First-principles data

compound; symmetry; system; functional; remark; result; measured
O4PV; Pnma, no. 62; -; r²SCAN+U; -; E_f -2.6 eV/atom; -
AlHf5; Cmmm, no. 65; -; DFT-r2SCAN; -; "reflectivity for light of wavelength 450 nm 52 %; reflectivity for light of wavelength 550 nm 54 %; reflectivity for light of wavelength 633 nm 61 %; reflectivity for light of wavelength 650 nm 61 %"; -
AlCuPdSr(10-14) surface; R3m, no. 160; terminated by half a layer of Cu over SrAl and, on the other side, terminated by half a layer of Cu over Pd; DFT-r2SCAN; -; "avg. surface energy γs 1.01 J/m²; half the trace of the mean surface stress tensor (tensile positive) 0.8 N/m"; -
Ir2S3; Pbcn; -; r²SCAN shifted to the HSE06 gap; -; "n(0) 3.77; high-frequency dielectric constant ε∞ 14.2; 589 nm refractive index 4.70; birefringence in the long-wavelength limit 0.177; optical birefringence at 589 nm 0.621; direct optical absorption onset E_onset at 1 μm⁻¹ 2.07 eV"; -
AsCs2SbSr2; P4mm, no. 99; -; DFT-PBEsol; -; lowest optical-branch frequency at the BZ center (negative for an imaginary mode) 26.63 cm^-1; -
Li2S3Si; Cmc21, no. 36; -; r²SCAN+D3(BJ); -; atomic volume 19 Å3/atom; -
HgI6MnNa2; R3, no. 146; -; r²SCAN+U+rVV10; -; Mn-site μ_spin magnitude (incl. SOC) 4.64 μB; -
BeGa4MgMn2Mo3O16; P63mc, no. 186; -; DFT-HSE06; -; E_f -2.1 eV/atom; -
Fe2RuGa3; P4/mmm; -; SevenNet-l3i5 (machine-learned potential); -; lowest optical-branch frequency at the BZ center (negative for an imaginary mode) 74.27 cm^-1; -
cubic TiN(100)/cubic CoCr2O4(100); -; -; r²SCAN+rVV10 with HSE06 band edges; this method failed a lab check: a barrier's change between two metals on one substrate; "n-SBH 1.91 eV; p-SBH 1.94 eV"; -
a-S35Si33Ge32; -; -; r²SCAN+rVV10; a learned potential made the glass; mass density ρm 3.10 g/cm^3; -
Mo14O76TeV14; P1, no. 1; -; DFT-HSE06; -; theoretical E_gap 1.5 eV; -
HgOTl; C2/m, no. 12; at 300 K; r²SCAN+rVV10; -; "κ_lat 2.0 W/m-K; lattice thermal conductivity κl in the absence of isotopic disorder 2.0 W/m-K; κL at 100 nm grain size 1.6 W/m-K; phonon thermal diffusivity Dph 1.2 mm²/s; constant-volume volumetric heat capacity ρc_v 1.66 MJ/(m³ K); heat-capacity-weighted anharmonic phonon linewidth as a percentage of frequency 3.5"; -
ε-OTi; -; -; DFT-r2SCAN; -; atomic volume 10 Å3/atom; OTi (Fm-3m): volume 9.11 Å³/atom (diffraction)
AlSc2Si2; C2/m, no. 12; -; DFT-r2SCAN; -; avg. Im ε_inter for λ from 800 to 2500 nm 36; -
Al2Ca3Zn4; C2/m, no. 12; -; DFT-r2SCAN; -; bulk modulus B 49 GPa; -
P2PtSi3; P1, no. 1; -; DFT-r2SCAN; -; "vibrational Helmholtz energy A_vib at 50 K 58 meV atom⁻¹; vibrational Helmholtz energy A_vib at 100 K 56 meV atom⁻¹; vibrational Helmholtz energy A_vib at 200 K 47 meV atom⁻¹; vibrational Helmholtz energy A_vib at 298 K 30 meV atom⁻¹; vibrational Helmholtz energy A_vib at 600 K -61 meV atom⁻¹; vibrational Helmholtz energy A_vib at 1000 K -238 meV atom⁻¹"; -
La2Ir; Pnma; -; DFT-r2SCAN; -; "5d-projected electron count per La site in the occupied bands 2.0; band center ε_5d − EF of occupied La states -2.19 eV; 4f-projected electron count per La site in the occupied bands 0.2; band center ε_4f − EF of occupied La states -2.43 eV; 5d-projected electron count per Ir site in the occupied bands 8.0; band center ε_5d − EF of occupied Ir states -2.89 eV"; -
Ge6Pa4Tc7; Im-3m, no. 229; -; DFT-PBEsol; -; "shear elastic modulus 101 GPa; Young's modulus of elasticity 259 GPa"; -
hexagonal GaMn3; -; substitutional iron on the gallium site, 1 in 6; DFT-PBEsol; "not the ground state; doubtful: the cells may be in different spin or electronic states, so their differences needn't come from the stated change"; "N(E) within ~0.4 eV of EF 1.205 states/eV per atom; near-EF spin polarization 2.91 %; total spin magnetic moment of the cell 3.95 μB; highest spin moment of any atom 1.819 μB"; -
EuGe2I6; C2/m, no. 12; -; r²SCAN+rVV10; -; atomic volume 38 Å3/atom; -
Mo6NbW; P4/mmm, no. 123; -; DFT-r2SCAN; -; "average net Bader charge per Nb atom 0.68 e; average net Bader charge per W atom -0.19 e; average net Bader charge per Mo atom -0.08 e"; -
Cs3AuS2; R-3c; -; DFT-HSE06; -; theoretical E_gap 3.2 eV; -
NiO5Se2; C2/c, no. 15; -; DFT-HSE06; -; theoretical E_gap 3.6 eV; -
B4Fe4Zr; P42/nmc, no. 137; -; DFT-r2SCAN; -; "nearest-neighbour B–B distance 1.74 Å; shortest Fe–B bond length 2.02 Å; shortest Zr–Fe bond length 2.76 Å"; -
NPtTi2; Cmcm, no. 63; -; DFT-r2SCAN; -; "shear elastic modulus 92 GPa; Young's modulus of elasticity 243 GPa"; -
Ag4Ga2Y3; C2/m, no. 12; -; DFT-r2SCAN; -; "partial DOS of Y 4d states at EF per eV and Y atom 0.85; partial DOS of Ag 4d states at EF per eV and Ag atom 0.068; partial DOS of Ga 4s states at EF per eV and Ga atom 0.023; partial DOS of Ga 4p states at EF per eV and Ga atom 0.75"; -
CoFe4Si; P4/mmm, no. 123; -; r²SCAN+rVV10; -; "N(E) within ~0.2 eV of EF 0.545 states/eV per atom; near-EF spin polarization -38.21 %; highest spin moment of any atom 2.969 μB"; -
As2Ba6NSe; P21/c, no. 14; -; r²SCAN+rVV10; -; atomic volume 35 Å3/atom; -
C7H5CuN4S; P21/c, no. 14; -; r²SCAN+rVV10; -; E_f 0.1 eV/atom; -
tetragonal SnF4(001) on top of orthorhombic CsPbBr3(010); -; -; r²SCAN+rVV10; -; "work of separation 0.269 J/m²; closest atomic contact across the interface 3.28 Å; interface dipole (ID) 2.21 eV"; -
monolayer SnSe2 on HfTe2; -; -; r²SCAN+rVV10; -; "unrelaxed work of adhesion 0.233 J/m²; interfacial spacing 3.567 Å; WF of the contact 4.877 eV; VL shift on addition of the two-dimensional layer 0.386 eV"; -